Simulation summary

Mn₂FeGeO₇(OH) in Pm, No. 6 | r2SCAN | average volume per atom: 8.9 Å³/atom
Al₅In₃Ga₂As₁₀ in Pm, No. 6 | LDA | average volume per atom: 23.7 Å³/atom
BaSrTiSnO6 in Pmm2 | r2SCAN+rVV10 | average volume per atom: 13.0 Å³/atom
ZrNb₂H₄ in I4₁/a, No. 88 | r2SCAN | average volume per atom: 9.8 Å³/atom
InSb-I | r2SCAN+rVV10 | average volume per atom: 34.7 Å³/atom [measured: volume = 33.98 Å³/atom (diffraction)]
HfCo3 in Pm-3m | r2SCAN | average volume per atom: 12.7 Å³/atom
Na2Te in Fm-3m | PBEsol | average volume per atom: 31.8 Å³/atom [measured: volume = 32.60 Å³/atom (diffraction)]
ZrTi2Nb6 in P-3m1 | PBE | average volume per atom: 18.4 Å³/atom
YGa₆ in Pm3̄m, No. 221 | LDA | average volume per atom: 27.8 Å³/atom [measured: YGa6 (P4/nbm): volume = 19.07 Å³/atom (diffraction)]
CuRh in P3̄m1, No. 164 | PET-MAD-S 1.6 (machine-learned potential) | average volume per atom: 12.9 Å³/atom
LiRhAl₂ in Fm3̄m, No. 225 | rSCAN | average volume per atom: 13.4 Å³/atom [measured: volume = 13.35 Å³/atom (diffraction)]
FeRhF₈ in C2/m, No. 12 | r2SCAN+U | average volume per atom: 12.9 Å³/atom
AuCu3-type ScIn₃ | PBE | average volume per atom: 23.4 Å³/atom [measured: volume = 22.18 Å³/atom (diffraction)]
C15 ZrMo2 in Fd-3m | r2SCAN | average volume per atom: 18.2 Å³/atom [measured: volume = 18.36 Å³/atom (diffraction)]
MgPd₂In₂ in P3̄m1, No. 164 | r2SCAN+rVV10 | average volume per atom: 19.1 Å³/atom
BaMnF₄ in Cmc2₁, No. 36 | r2SCAN | average volume per atom: 15.8 Å³/atom [measured: volume = 15.93 Å³/atom (245 K, diffraction)]
B2 RuSi, ε_[110] = +1.5%, uniaxial | r2SCAN | average volume per atom: 12.4 Å³/atom
V14OsSb in Pm-3m | r2SCAN | average volume per atom: 13.7 Å³/atom
UAl2Si2 in Cmmm | r2SCAN | average volume per atom: 17.3 Å³/atom
Cd4SeS3 in Cm | Stillinger-Weber (force field) | average volume per atom: 25.5 Å³/atom
YAuGe in P63mc | PET-OMat-S (machine-learned potential) | average volume per atom: 21.2 Å³/atom [measured: volume = 20.52 Å³/atom (diffraction)]
ordered Cs₀.₅Na₁.₅O in R3m, No. 160 | r2SCAN | average volume per atom: 19.2 Å³/atom
SrZnAs₂ in P2₁/m, No. 11 | r2SCAN+rVV10 | average volume per atom: 22.7 Å³/atom
Ba₃Ho₂O₆ in R3̄c, No. 167 | HSE06 | average volume per atom: 17.7 Å³/atom
rock salt MgS in Fm3̄m, No. 225 | MACE-MPA-0 (machine-learned potential) | average volume per atom: 17.7 Å³/atom [measured: volume = 17.61 Å³/atom (diffraction)]
HfZrTi2Ge4 in Pmm2, 1 + 1 superlattice | rev-vdW-DF2 | average volume per atom: 17.9 Å³/atom
Ca₂AuN in Cmcm, No. 63 | r2SCAN+rVV10 | average volume per atom: 19.4 Å³/atom [measured: volume = 19.89 Å³/atom (diffraction)]
ordered Mg₀.₅Zn₀.₅O in P3m1, No. 156, (0001)-plane biaxial strain: +1.5% | PBEsol | average volume per atom: 11.9 Å³/atom
Mg₂GaB₃ in P3̄m1, No. 164 | r2SCAN | average volume per atom: 11.7 Å³/atom
LaNbS₄ in C2/c, No. 15 | PBEsol | average volume per atom: 22.6 Å³/atom
LiC in Immm, No. 71, (001)-plane biaxial strain: +1.6% | PET-OMAD-S+D3(BJ) (machine-learned potential) | average volume per atom: 11.2 Å³/atom [measured: unstrained LiC (Immm): volume = 11.99 Å³/atom (diffraction)]
InAlPAs in Pmm2, No. 25 | r2SCAN+D4 | average volume per atom: 23.9 Å³/atom